frohbergite (FeTe2): calculated and measured properties

### Formation energy
| source | value | notes |
|---|---|---|
| lab | -17.3 kcal/mol, or -0.25 eV/atom | formation enthalpy, ε, 298 K |
| lab | -17.2 kcal/mol, or -0.249 eV/atom | formation enthalpy, 298 K |
| rev-vdW-DF2 | -0.221 eV/atom | calculated |
| SevenNet-l3i5 (machine-learned potential) | -0.218 eV/atom | calculated |
| DFT (PBEsol) | -0.266 eV/atom | calculated |
| BLYP | -0.035 eV/atom | calculated |
| r2SCANh | 0.005 eV/atom | calculated |
| DFT (PBE) | -0.173 eV/atom | calculated |
| r2SCAN meta-GGA | -0.065 eV/atom | calculated |
| r2SCAN0 | -0.076 eV/atom | calculated |
| r2SCAN+rVV10, corrected for spin-orbit coupling | -0.095 eV/atom | calculated |
| PBE0 | -0.038 eV/atom | calculated |
| OFR2 | -0.219 eV/atom | calculated |
| DFT-LDA | -0.157 eV/atom | calculated |
| optB88-vdW | -0.17 eV/atom | calculated |
| revTPSS | -0.199 eV/atom | calculated |

### Heat capacity at 300 K
| source | value | notes |
|---|---|---|
| lab | 73.89 J/(mol K) | heat capacity, 302.2 K |
| DFT (PBEsol) | 71.16 J/(K mol FeTe2) | calculated |
| r2SCAN meta-GGA | 71.1 J/(K mol FeTe2) | calculated |
| PET-OMAD-S (machine-learned potential) | 71.25 J/(K mol FeTe2) | calculated |

### Density
| source | value | notes |
|---|---|---|
| lab | 8.094 g/cm³ | frohbergite, X-ray |
| lab | 8.07 g/cm³ | marcasite, from X-ray cell |
| lab | 8.067 g/cm³ | frohbergite, calculated from X-ray cell |
| DFT (PBEsol) | 8.451 g/cm³ | calculated |
| DFT (PBE) | 8.061 g/cm³ | calculated |
| DFT-LDA | 8.6 g/cm³ | calculated |
| r2SCAN+rVV10 | 8.23 g/cm³ | calculated |
| rev-vdW-DF2 | 8.166 g/cm³ | calculated |
| r2SCAN meta-GGA | 8.13 g/cm³ | calculated |

### Entropy at 300 K
| source | value | notes |
|---|---|---|
| lab | 23.94 cal/(mol K) | standard entropy, ε, 298 K |
| lab | 100 J/(mol K) | standard entropy, 298.15 K, evaluated compilation |
| lab | 100.3 J/(mol K) | standard entropy, 298 K |
| PET-OMAD-S (machine-learned potential) | 97.47 J/(K mol FeTe2) | calculated |
| r2SCAN meta-GGA | 94.44 J/(K mol FeTe2) | calculated |
| DFT (PBEsol) | 93.75 J/(K mol FeTe2) | calculated |

### Cohesive energy
| source | value | notes |
|---|---|---|
| lab | 3.02 eV per atom | atomization enthalpy at 298 K, from formation enthalpy |
| r2SCAN meta-GGA | 3.13 eV/atom | calculated |
| r2SCAN+rVV10 | 3.41 eV/atom | calculated |
| the RPA on formation and cohesion (on r2SCAN's orbitals) | 3.12 eV/atom | calculated |
| DFT (PBE) | 3.42 eV/atom | calculated |

### Volume
| source | value | notes |
|---|---|---|
| lab | 21.44 Å³/atom | diffraction |
| vdW-DF3-opt2 | 20.98 Å³/atom | calculated |
| HSE06 hybrid DFT | 21.2 Å³/atom | calculated |
| vdW-DF2 | 24.2 Å³/atom | calculated |
| mBEEF | 20.55 Å³/atom | calculated |
| DFT (PBE) | 21.36 Å³/atom | calculated |
| PET-MAD-S 1.6 (machine-learned potential) | 21.18 Å³/atom | calculated |
| DFT (PBEsol) | 20.37 Å³/atom | calculated |
| r2SCAN-L | 21.43 Å³/atom | calculated |
| r2SCAN+SOC | 21.22 Å³/atom | calculated |
| PBE0 | 21.22 Å³/atom | calculated |
| MACE-MPA-0 (machine-learned potential) | 20.59 Å³/atom | calculated |
| r2SCAN meta-GGA | 21.19 Å³/atom | calculated |
| DFT-LDA | 20.2 Å³/atom | calculated |
| PBE+U | 27.37 Å³/atom | calculated |

### Band gap
| source | value | notes |
|---|---|---|
| lab | 0.92 eV | thermal gap |
| lab | 0.35 eV | electrical transport |
| DD-RSH-CAM with spin-orbit coupling, on the r2SCAN structure | 0.84 eV | calculated |
| DFT (PBE) | 0.07 eV | calculated |
| r2SCAN-L | 0.32 eV | calculated |
| r2SCAN with its own U and V, on the r2SCAN structure | 0.60 eV | calculated |
| r2SCAN meta-GGA | 0.40 eV | calculated |
| DFT-LDA | 0.00 eV | calculated |
| revTPSS | 0.18 eV | calculated |
| r2SCAN0, on the r2SCAN structure | 1.89 eV | calculated |
| BLYP | 0.10 eV | calculated |
| r2SCAN with spin-orbit coupling, on the r2SCAN structure | 0.40 eV | calculated |
| CAM-B3LYP, on the r2SCAN structure | 3.57 eV | calculated |
| rev-vdW-DF2 | 0.00 eV | calculated |
| DFT (PBEsol) | 0.00 eV | calculated |
| HSE06 hybrid DFT | 1.09 eV | calculated |

### Lattice thermal conductivity at 300 K
| source | value | notes |
|---|---|---|
| lab | 3.36 W/(m K) | thermal conductivity, polycrystal, 300 K, measured total |
| Boltzmann equation in PET-MAD, on a structure that the potential relaxed and DFT didn't, by the Boltzmann equation in a learned potential | 16.48 W/(m K) | calculated |
| Boltzmann equation in r2SCAN | 18.4 W/(m K) | calculated |
| r2SCAN meta-GGA | 18 W/(m K) | calculated |